Calculated properties

* Cu₂CaF₈ (I422), holes: HSE06 with spin–orbit coupling (remark: The holes are so heavy that they may hop rather than move in bands, which the calculation assumes) thermoelectric power at 600 K and a carrier density of 1e+18 cm⁻³ 842 μV K⁻¹, thermoelectric power at 600 K and a carrier density of 1e+19 cm⁻³ 644 μV K⁻¹
* Y₅Ge₂Bi (I4/mcm): r2SCAN bulk modulus B_0 64 GPa
* Ba2B2O5 (P21/c): r2SCAN one-dimensional rms displacement of Ba atoms at 298 K 0.100 Å, one-dimensional rms displacement of B atoms at 298 K 0.098 Å, one-dimensional rms displacement of O atoms at 298 K 0.120 Å
* ordered Ta₀.₅Nb₀.₅GeAs₃ (R3̄m): r²SCAN+rVV10 magnetic moment 0.00 μB per atom
* CuLaCaGe (F4̄3m): r2SCAN formation energy from the elements -0.49 eV/atom
* ZrS₂Br₂, Cl-on-Br substitution in a sheet, doped with 25% chlorine: r2SCAN (remark: doubtful: the result may have an error that comes from the set-up or the analysis) electron affinity χ 4.58 eV
* Au₃Nb₄ (P6/mmm): r²SCAN+rVV10 (remark: doubtful) density of states within about 0.2 eV of the Fermi energy 0.904 states/eV per atom
* ReMgLaO₆ (P312): r2SCAN La 5d electron count per atom (filled states) 1.0, DOS-weighted average of E − E_VBM over occupied La 5d states -2.61 eV, La 4f electron count per atom (filled states) 0.2, DOS-weighted average of E − E_VBM over occupied La 4f states -1.40 eV, Re 5d electron count per atom (filled states) 3.7, DOS-weighted average of E − E_VBM over occupied Re 5d states -4.73 eV
* ordered NiSe₀.₅S₀.₅ (P6̄m2): r²SCAN+rVV10 maximum magnetic moment on an individual atom 1.16 Bohr magnetons, spontaneous magnetization 0.00 T
* Pd₁₂La₂Si₇ (P3̄): r2SCAN ε_2^inter(0.5 eV) 80, ε_2^inter(0.75 eV) 56, ε_2^inter(1 eV) 47, ε_2^inter(1.25 eV) 31, ε_2^inter(1.5 eV) 22, ε_2^inter(2 eV) 15
* NbCu₂KS₄ (Ama2): r2SCAN formation energy from the elements -1.00 eV/atom
* WPdO₄ (Cmmm): r²SCANh magnetic moment 0.00 μB per atom
* Cs2PbSn2Se4 (C2/m): r²SCAN+rVV10 shifted to the HSE06 gap zero-frequency electronic refractive index 2.92, ion-clamped dielectric constant 8.53, n(589 nm) 3.46, long-wavelength refractive-index anisotropy 0.599, Δn at 589 nm 1.849, direct optical absorption onset E_onset at 1 μm⁻¹ 1.33 eV
* Al₅Ag₄La₂ (Immm): r2SCAN bulk modulus B_0 78 GPa
* C₁₈H₁₂BrNO₃ (P1): r²SCAN with spin–orbit coupling valence-band spin splitting 0.00 meV, spin-splitting energy ΔE (CB) 0.00 meV
* Zn₂Hf (P3̄m1): WC density of states within about 0.2 eV of the Fermi energy 0.351 states/eV per atom
* MnGe₂(312) surface (I4/mcm): r2SCAN electron work function 4.17 eV
* film of CoSi(110) on cubic CdSe(110): r²SCAN+rVV10 (remark: this method failed a lab check: work of separation) separation work 1.11 J m⁻²
* AuSb (P63/mmc): r2SCAN electric field gradient V_zz at Sb -1.01 ×10²¹ V/m², EFG asymmetry parameter η at the Sb site 0.00, magnitude of the Sb quadrupole coupling constant 13.3 MHz, maximum antimony nuclear quadrupole resonance (NQR) frequency 3.99 MHz
* half-Heusler RhHfAs: r2SCAN energy above hull (E_hull) 0.0 meV/atom, cohesive energy 5.96 eV/atom, calculated density 10.72 g/cc, energy of formation including the spin-orbit interaction -1.071 eV/atom
* monoclinic VLaO₄, O vacancy defect, 4e (0.39, 0.22, 0.12): r²SCAN with HSE06 band edges (remark: further charges may be stable) unpaired electron count at charge +2 0.00, unpaired electron count at charge +1 1
* CuRu₄Nb₃ (I4/mmm), 99Ru nuclear gamma resonance (NGR) spectrum: r2SCAN Ru isomer shift δ (vs. Ru metal) -0.08 mm/s, signed quadrupole coupling constant (QCC) of Ru 0.26 mm/s, electric field gradient V_zz at Ru 3.31 ×10²¹ V/m², EFG asymmetry parameter η at the Ru site 0.56
* CuK₂ (P6/mmm): r2SCAN length of lattice vector a 5.747 Å, c-axis lattice parameter 3.767 Å, calculated density 2.184 g/cc, average nearest-neighbor distance 3.468 Å
* Ni contact to AlSb(001): r²SCAN with HSE06 band edges (remark: this method failed a lab check: a barrier's change between two contacts on one III–V crystal; this method failed a lab check: a barrier's change between two nitrides or other such compounds on Si or Ge) Schottky barrier to the conduction band 0.976 eV, Schottky barrier to the valence band 0.595 eV
* MgLa₂O₄ (I4/mmm), free carriers (electrons): HSE06 with spin–orbit coupling thermoelectric power at 300 K and a carrier density of 1e+18 cm⁻³ -405 μV K⁻¹, thermoelectric power at 300 K and a carrier density of 1e+19 cm⁻³ -214 μV K⁻¹, thermoelectric power at 300 K and a carrier density of 1e+20 cm⁻³ -69 μV K⁻¹
* BaLaAlTe4 (P21/m), (001) surface, ending in Ba over Te: r²SCAN+rVV10 half the trace of the surface stress tensor (tensile positive) 0.2 N/m
* Cr₂GaAgO₈ (P3̄): r2SCAN r²SCAN energy gap without spin-orbit interaction 1.91 eV
* CdSO₄·H₂O (P2₁/c), O interstitial, at the allowed chemical potentials that minimize its formation energy: r²SCAN with HSE06 band edges formation energy in the +1 charge state with the Fermi level at the valence band maximum 2.14 eV, formation energy in the 0 charge state with the Fermi level at the valence band maximum 3.19 eV, formation energy in the -1 charge state with the Fermi level at the valence band maximum 6.35 eV, formation energy in the -2 charge state with the Fermi level at the valence band maximum 10.35 eV
* Au₂RhBa₅O (Cmc2₁): r2SCAN mean atomic volume 34.1 Å3/atom
* CsSbH₂Cl₈ (P1̄), Ba-on-Cs substitution, chemical potentials set by the host's decomposition products: r²SCAN+rVV10 with HSE06 band edges (remark: further charges may be stable) formation energy with the Fermi level at midgap 0.02 eV
* AgYTeS(101̄1) surface (R3̄m), Te-terminated, with Ag beneath, from the bulk band edges: r²SCAN+rVV10 VBM depth below vacuum 5.55 eV
* α-Cr₂Ti: PET-OMat-S (machine-learned potential) mean atomic volume 13.4 Å3/atom [experiment: Cr2Ti (P63/mmc): volume = 14.05 Å³/atom (diffraction)]